Computed values

We ran MS2 on wurtz-kesterite Li2ZnSnSe4 and found that its average volume per atom is 25 A^3/atom. Experimentally, it has a volume of 24.45 Å³/atom (296 K, diffraction).